Computed values

compound; symmetry; system; method; remark; result; measured
LaOsSi; P4/nmm; -; r2SCAN; -; "ρ 9.08 g/cm³; atomisation energy per atom 6.28 eV atom⁻¹; density of states at the Fermi level 0.724 per eV per atom"; -
Po3TeO9; R-3; -; r2SCAN+rVV10; without LO-TO splitting; top zone-centre optical mode 785 cm^-1; -
La2GeTe; P63/mmc; -; r2SCAN; -; "shear modulus μ 32 GPa; E 80 GPa"; -
LaGdSc2O6; Pmc21; -; PBE; -; net magnetic moment μ 0.0 Bohr magnetons per atom; -
LaYSi2; I41md; -; r2SCAN; -; volume per atom 24 Å3/atom; -
CsCl-type ZrCu; -; -; r2SCAN, harmonic; -; "softest optical mode frequency at the Γ point (r2SCAN, negative for an unstable mode) 157 cm^-1; maximum Γ-point phonon frequency ω_max (r²SCAN, no non-analytic term correction) 157 cm^-1; ω_min at cell-doubling q-points (r2SCAN, negative if imaginary) -40 cm^-1; r2SCAN most negative phonon frequency (0 if no imaginary modes) -40 cm^-1; upper limit of the r2SCAN phonon spectrum 206 cm^-1"; -
Sm2Mg3Tl; R-3m; -; PBEsol; -; Hubbard-I promotion energy of an f electron into empty conduction states 5.4 eV; -
MgPd2Zn; I4/mmm; -; r2SCAN, from the optical spectrum; -; free-carrier plasma frequency ωp 7.04 eV; -
CsF3; R-3m; -; DD-RSH-CAM with spin-orbit coupling; -; calculated minimum direct energy gap less the fundamental gap with the dielectric-dependent range-separated hybrid DD-RSH-CAM 0.05 eV; -
NaMn2AsS; I4mm; -; r2SCAN; -; calculated Eg^dir 1.26 eV; -
InP3 (indium triphosphide); R-3m; -; PBEsol; -; volume per atom 20 Å3/atom; volume 19.79 Å³/atom (diffraction)
Mg2ZnO3; C2/m; -; PBE+D3(BJ); -; calculated direct gap Eg,dir 3.068 eV; -
zinc-blende aluminum monophosphide; F-43m; -; PBEsol; -; "lattice thermal conductivity (κxx + κyy + κzz)/3 at room temperature 84.80 W/mK; isotopically pure lattice thermal conductivity κ_pure at room temperature, averaged over x, y and z 84.80 W/mK"; thermal conductivity 90 W/(m K) (zincblende, 298 K)
NaCl-type magnesium selenide; -; -; GW (G0W0@PBEsol); -; calculated E_gap 2.9 eV; MgSe (zincblende, F-43m): band gap 4.0 eV
HfTaFe4; F-43m; j: 0.7, double counting: fixed, kelvin: 600; PBEsol+DMFT at 600 K with J = 0.7 eV and a fixed double counting, paramagnetic; -; "band gap of the paramagnetic state from DMFT 0.0 eV; DMFT mass enhancement 1.8; electronic specific heat coefficient γ per formula unit from dynamical mean-field theory 52.4 mJ/(mol K²); maximum persistent local moment μ_loc (one Cartesian component, paramagnetic DMFT) 0.7 Bohr magnetons; largest equal-time local moment along one axis in DMFT 1.89 Bohr magnetons"; -
BaCdAsI; P-3m1; temperature: 300, bands: hse06, carriers: electrons, doping: 19; strained cells' levels (r2SCAN, without spin-orbit coupling); -; conduction-band deformation potential 3.7 eV; -